According to DFT-r2SCAN, Rb2PaMoO6 in I4/mmm has an energy above hull of 93 meV/atom, a cohesive energy of 5.75 eV/atom, a density of 6.66 g/cm³ and a formation energy with spin-orbit coupling of -2.708 eV/atom.

According to PET-OMat-S (machine-learned potential), Ni3As2Te2 in C2/m has an energy of formation of -0.21 eV per atom.

According to r2SCAN+rVV10 with HSE06 band edges, a Se monovacancy (V_Se) in Cd4Te3Se in Pmm2 (remark: further charges may be stable) has a transition level above valence band (+2/0) of 0.64 eV and a transition level below conduction band (+2/0) of 0.76 eV.

At the vdW-DF-cx level, spinel CdCr2Se4 shows a spin moment of Cr of 2.85 μB.

At the r2SCAN with HSE06 band edges level, H at an interstitial site (H_i) in BaS2O7 in P-1 (at the defect's most favorable μ limit) shows a formation energy with Fermi level at valence band top (charge +1) of -1.70 eV and a formation energy with Fermi level at valence band top (charge -1) of 4.10 eV.

At the DFT-r2SCAN level, TiCuAl2 in P4/mmm shows an energy of formation of -0.36 eV per atom.

At the DFT-HSE06 level, zincblende MgO shows a calculated band gap of 5.27 eV. Experiment gives MgO (phase not stated) a band gap of 7.8 eV (bulk value, approximate).

According to HSE06 + SOC, mobile electrons in BaY6Si3B6O24F2 in P3m1 has a Seebeck coefficient at 300 K (doping 1e+18 per cm³) of -471 μV/K, a Seebeck coefficient at 300 K (doping 1e+19 per cm³) of -277 μV/K and a Seebeck coefficient at 300 K (doping 1e+20 per cm³) of -110 μV/K.

At the r2SCAN+rVV10 shifted to the HSE06 gap level, C12H8Cl2N4Ni in P21/c shows a refractive index at 589 nm (at 14° from a) of 1.61, a refractive index at 589 nm (along b) of 1.93 and a refractive index at 589 nm (at 15° from c) of 1.99.

At the DFT-r2SCAN level, Co2IrSb in I-4m2 shows a bulk modulus of 204 GPa.

According to r2SCAN+rVV10, cubic ZnTe (110) grown on tetragonal CdSnP2 (110), fit 2 (remark: not checked against measurements) has a valence offset (film less substrate) of 0.28 eV and a conduction offset (film less substrate) of 1.03 eV.

According to DFT-PBEsol, 4H-SiC (remark: without LO-TO splitting) has a top optical phonon of 910 cm⁻¹. Experiment gives SiC (3C (zinc blende), F-43m) a highest zone-centre phonon of 797.5 cm⁻¹ (292 K, FTIR reflectance).